First-principles data

Formula	Space group	Case	Theory	Result	measured
YP (yttrium phosphide)	No. 225	-	PET-OMAD-S (machine-learned potential)	mean linear thermal expansion coefficient at 300 K 10.52 10⁻⁶/K; mean Grüneisen parameter at 300 K 1.689; heat capacity at constant pressure at 300 K 46.42 J/(mol K); entropy at 298.15 K 56.42 J/(mol K)	-
Li2CaF4	I4/mmm	-	r2SCAN, harmonic, at constant volume	harmonic heat capacity at 298 K by r2SCAN 144.9 J/(mol K)	-
FeMnO$_6$Sr$_2$	No. 225	-	r2SCAN+U, harmonic	ratio of the lowest phonon gap's upper edge to its lower (1 if there is no gap) by r2SCAN+U 1.11; zero-point energy by r2SCAN+U 53.5 meV per atom; vibrational entropy at 298 K by r2SCAN+U 221 J/(mol K)	-
CaMg$_2$Sb$_2$	No. 164	-	PBEsol	lowest optical phonon at the zone centre (negative if imaginary) 77.64 cm⁻¹; mean linear thermal expansion coefficient at 300 K 14.33 10⁻⁶/K; thermal expansion coefficient across the c axis at 300 K 12.34 10⁻⁶/K; thermal expansion coefficient along the c axis at 300 K 18.31 10⁻⁶/K; mean Grüneisen parameter at 300 K 1.293; heat capacity at constant pressure at 300 K 120.20 J/(mol K)	-
Cu$_3$InMg$_4$Pd$_2$	No. 123	-	a learned potential, quasi-harmonic to first order, at constant pressure, on a structure that the potential relaxed and DFT didn't	heat capacity at constant pressure at 300 K by a learned potential 244 J/(mol K)	-
Cs$_2$NaSbSe$_4$	No. 121	-	a learned potential, harmonic, on a structure that the potential relaxed and DFT didn't	ratio of the lowest phonon gap's upper edge to its lower (1 if there is no gap) by a learned potential 1.05; zero-point energy by a learned potential 21.1 meV per atom; vibrational entropy at 298 K by a learned potential 368.0 J/(mol K)	-
Ca$_3$NSb	No. 194	temperature: 300	self-consistent phonons (a learned potential corrected by r2SCAN, on DFT's structure as the potential relaxed it when warm)	vibrational entropy at 300 K by SCPH in a potential corrected to r2SCAN 150.5 J/(mol K); temperature from which it is stable by SCPH in a potential corrected to r2SCAN 0.0 K	-
CuPt-ordered In$_{0.5}$Ga$_{0.5}$As	-	-	PET-OMAD-S (machine-learned potential)	entropy at 298.15 K 73.46 J/(mol K)	-
RuSbTcTi	No. 129	-	PBEsol, quasi-harmonic to first order, at constant pressure, with the electrons' part, if any	heat capacity at constant pressure at 300 K by PBEsol 94.0 J/(mol K)	-
AlPt$_2$Sc	No. 194	-	PBEsol, quasi-harmonic to first order, at constant pressure, with the electrons' part, if any	heat capacity at constant pressure at 300 K by PBEsol 96.4 J/(mol K)	-
AgAu	P4/mmm	-	PBEsol	mean linear thermal expansion coefficient at 300 K 14.92 10⁻⁶/K; mean Grüneisen parameter at 300 K 2.705; heat capacity at constant pressure at 300 K 50.86 J/(mol K); entropy at 298.15 K 87.72 J/(mol K)	Au0.5Ag0.5 (alloy, Fm-3m): linear thermal expansion coefficient = 16.4 10⁻⁶/K (273 to 373 K, weighing in water at several temperatures)
C$_4$NbTi$_3$	No. 221	-	PBEsol	mean linear thermal expansion coefficient at 300 K 5.612 10⁻⁶/K; mean Grüneisen parameter at 300 K 1.661; heat capacity at constant pressure at 300 K 141.92 J/(mol K); entropy at 298.15 K 108.16 J/(mol K)	-
B2 ScPt	Pm-3m	-	PBEsol	mean linear thermal expansion coefficient at 300 K 14.55 10⁻⁶/K; mean Grüneisen parameter at 300 K 2.836; heat capacity at constant pressure at 300 K 50.36 J/(mol K); entropy at 298.15 K 87.10 J/(mol K)	-
BiLiSe$_2$	No. 166	-	PET-OMAD-S (machine-learned potential)	lowest optical phonon at the zone centre (negative if imaginary) 72.04 cm⁻¹; mean linear thermal expansion coefficient at 300 K 24.63 10⁻⁶/K; thermal expansion coefficient across the c axis at 300 K 20.37 10⁻⁶/K; thermal expansion coefficient along the c axis at 300 K 33.16 10⁻⁶/K; mean Grüneisen parameter at 300 K 1.635; heat capacity at constant pressure at 300 K 99.84 J/(mol K)	-
ScAu2	I4/mmm	-	PET-OMAD-S (machine-learned potential)	entropy at 298.15 K 122.16 J/(mol K)	-
ordered Na$_{0.25}$Li$_{0.75}$Cl	No. 121	-	r2SCAN, harmonic, at constant volume	harmonic heat capacity at 298 K by r2SCAN 45.0 J/(mol K)	-
CdZnO2	P3m1	-	PBEsol	lowest optical phonon at the zone centre (negative if imaginary) 62.73 cm⁻¹; mean linear thermal expansion coefficient at 300 K 2.496 10⁻⁶/K; thermal expansion coefficient across the c axis at 300 K 5.697 10⁻⁶/K; thermal expansion coefficient along the c axis at 300 K -3.908 10⁻⁶/K; mean Grüneisen parameter at 300 K 0.346; heat capacity at constant pressure at 300 K 83.44 J/(mol K)	-
Ag2AuIn5Bi	I-4m2	-	PBEsol, quasi-harmonic to first order, at constant pressure, with the electrons' part, if any	heat capacity at constant pressure at 300 K by PBEsol 230.4 J/(mol K)	-
Ag$_2$AlSc	No. 225	-	PBEsol	lowest optical phonon at the zone centre (negative if imaginary) 98.59 cm⁻¹; mean linear thermal expansion coefficient at 300 K 14.74 10⁻⁶/K; mean Grüneisen parameter at 300 K 2.062; heat capacity at constant pressure at 300 K 98.28 J/(mol K); entropy at 298.15 K 150.12 J/(mol K)	-
YLu2B6	R-3m	-	PET-OMAD-S (machine-learned potential)	mean linear thermal expansion coefficient at 300 K 7.916 10⁻⁶/K; mean Grüneisen parameter at 300 K 1.823; heat capacity at constant pressure at 300 K 163.80 J/(mol K); entropy at 298.15 K 164.43 J/(mol K)	-
LaSi (lanthanum monosilicide)	No. 63	-	PBEsol, harmonic	ratio of the lowest phonon gap's upper edge to its lower (1 if there is no gap) by PBEsol 1.43; zero-point energy by PBEsol 32.2 meV per atom; vibrational entropy at 298 K by PBEsol 67.0 J/(mol K); harmonic heat capacity at 298 K by PBEsol 46.6 J/(mol K)	-
YMg2B6	R-3m	-	PBEsol	mean linear thermal expansion coefficient at 300 K 7.417 10⁻⁶/K; mean Grüneisen parameter at 300 K 1.284; heat capacity at constant pressure at 300 K 153.54 J/(mol K); entropy at 298.15 K 117.27 J/(mol K)	-
rock-salt CsF	Fm-3m	at 2 GPa	PET-OMAD-S (machine-learned potential)	mean linear thermal expansion coefficient at 300 K 23.64 10⁻⁶/K; mean Grüneisen parameter at 300 K 1.521; heat capacity at constant pressure at 300 K 49.84 J/(mol K); entropy at 298.15 K 88.70 J/(mol K)	CsF (Fm-3m) at ambient pressure: linear thermal expansion coefficient = 32 10⁻⁶/K (295 K), heat capacity = 51.09 J/(mol K) (298 K), standard entropy = 92.8 J/(mol K) (298.15 K, evaluated compilation); CsF (NaCl structure, Fm-3m) at ambient pressure: Grüneisen parameter = 1.49 (298 K, thermal expansion data)
Ca$_2$ErGa$_3$	No. 63	-	r2SCAN, quasi-harmonic to first order, at constant pressure, with the electrons' part, if any	heat capacity at constant pressure at 300 K by r2SCAN 149.4 J/(mol K)	-